First-principles data

PET-OMAD-S (machine-learned potential) run on tetragonal Pt3Zn (No. 139) finished: volume = 14.6 Å³/atom; vs measured: Pt3Zn (Pm-3m): volume = 14.75 Å³/atom (diffraction)
DFT (PBEsol) run on tetragonal Pt2CoAl2 (No. 139) finished: volume = 14.0 Å³/atom
r²SCAN+rVV10 run on triclinic C10H12Cl2N4O2Zn (No. 2) finished: volume = 10.5 Å³/atom
r2SCAN meta-GGA run on LaRhPdIn (P-6m2) finished: volume = 21.6 Å³/atom
r²SCAN+rVV10 run on orthorhombic CsCuPuSe3 (No. 63) finished: volume = 28.8 Å³/atom
DFT-LDA run on polar orthorhombic ZrO2 finished: volume = 11.0 Å³/atom; vs measured: volume = 11.28 Å³/atom (diffraction)
r²SCAN+rVV10 run on orthorhombic Bi2TeS5 (No. 63) finished: volume = 30.4 Å³/atom
AIREBO (force field) run on diamond (C), -0.5% [110] uniaxial strain finished: volume = 5.6 Å³/atom; vs measured: unstrained C (Fd-3m): volume = 5.67 Å³/atom (diffraction)
optPBE-vdW run on rhombohedral GeSb2Se2Te2 (No. 166), (10-10) plane strained biaxially by +2% finished: volume = 29.2 Å³/atom
r2SCAN meta-GGA run on tetragonal Ta4Nb4Au (No. 139) finished: volume = 17.9 Å³/atom
r2SCAN meta-GGA run on tetragonal CsIr2As2 (No. 139) finished: volume = 24.1 Å³/atom
r2SCAN meta-GGA run on tetragonal Ti2CrCu (No. 123) finished: volume = 14.5 Å³/atom